First-principles data

P-3m1 silver subfluoride (10-10) on top of Pnma Pt2Ge3(100) was studied in r2SCAN+rVV10, where its minimum distance across the interface d_min equals 1.84 Å and its work function difference (Ag2F minus Pt2Ge3) equals 0.35 eV.
When LiBaB9O15 (R-3c) is measured, a = 10.964, c = 17.033 Å (293 K, diffraction). LiBaB9O15 (R-3c) was studied in LAK, where its lattice parameter a equals 11.066 Å and its unit-cell parameter c equals 16.954 Å.
Within r2SCAN+U, V2Cu2CaO8 (No. 14) (remark: the magnetic order is undecided) is found to have a max. atomic moment of 0.71 Bohr magnetons, a spontaneous magnetization of 0.00 T and a magnetic energy difference ΔE = E_other − EFM (lowest-energy other order) of -1.3 meV per magnetic atom.
Bi2SrLi2Na2 (No. 166) was studied in r2SCAN shifted to the HSE06 gap+SOC, where its calculated absorption onset relative to the band gap equals 0.35 eV, its direct absorption edge (α = 10 μm⁻¹) equals 1.77 eV, its direct absorption coefficient at 589 nm equals 33 per μm and its ideal PCE at 0.5 μm absorber thickness (direct transitions only) equals 5.9 %.
Within PBEsol+U, Co2Ag5F12 (No. 12) is found to have a highest polar LO phonon frequency of 603 cm^-1.
Within r2SCAN+rVV10, TlCa3I8 (R-3m) is found to have a Drude plasma frequency of 1.23 eV, a root-mean-square Fermi velocity of 2.65 ×10⁵ m/s, a figure of merit ρ0λ of 88.6 ×10⁻¹⁶ Ω m², a lowest Drude plasma frequency of 0.93 eV, a plasma frequency along the direction where it is highest of 1.36 eV and a product of bulk resistivity and mean free path (ρ0λ) along the optimal axis of 73.9 ×10⁻¹⁶ Ω m².
Within DFT-PBEsol, Ta2Ge (No. 139) (with the lattice vectors of Ta2Sn) is found to have an electronic DOS in a window of about ±0.2 eV centered on the Fermi energy of 0.487 states/eV per atom, an average electron speed at the Fermi level of 5.078 10⁵ m/s, a G_Hill of 66.89 GPa, a Hill Young's modulus EH of 168.9 GPa, an elastic modulus C11 of 204.1 GPa and an elastic modulus C12 of 81.42 GPa.
Au2NaO4 (No. 88) was studied in DFT-r2SCAN, where its minimum Au–O interatomic distance equals 1.97 Å and its minimum Na–O interatomic distance equals 2.55 Å.
GaZn2NaO4 (No. 121) was studied in DFT-HSE06, where its calculated lowest direct bandgap equals 3.35 eV and its calculated band gap including spin-orbit coupling equals 3.35 eV.
CuGeSiP3(010) surface (No. 8) (thickness t = 5.6 Å) was studied in DFT (LDA), where its electronic DOS in a window of about ±0.2 eV centered on the Fermi energy equals 0.373 states/eV per atom.
Ti3Bi3YO12 (No. 7) was studied in r2SCAN shifted to the HSE06 gap, where its direct absorption edge (α = 1 μm⁻¹) equals 4.44 eV, its calculated absorption onset relative to the band gap equals 0.55 eV, its direct absorption edge (α = 10 μm⁻¹) equals 4.72 eV, its direct absorption coefficient at 589 nm equals 0.00 per μm and its ideal PCE at 0.5 μm absorber thickness (direct transitions only) equals 0.0 %.
Cu2UAs2 (No. 164) was studied in DFT-HSE06, where its calculated band gap Eg equals 0.0 eV.
Be2CuHf3Ge3(30-32) surface (No. 189) was studied in DFT-r2SCAN, where its WF equals 4.3 eV.
Pnma MgB4(101) on R-3m RbTbSe2(10-14) was studied in r2SCAN+rVV10 with HSE06 band edges (remark: 4f levels left out), where its ΔEv (MgB4 relative to RbTbSe2) equals 1.71 eV and its ΔEc (MgB4 relative to RbTbSe2) equals -0.15 eV.
Within DFT-r2SCAN, Hg2Mg(110) surface (No. 139) (Hg2Mg-terminated, with Hg2Mg beneath) is found to have a WF of 4.0 eV.
BiSbSeTe2 (No. 10) (-0.75% [010] uniaxial strain) was studied in DFT (LDA), where its volume per atom equals 30 Å³ per atom.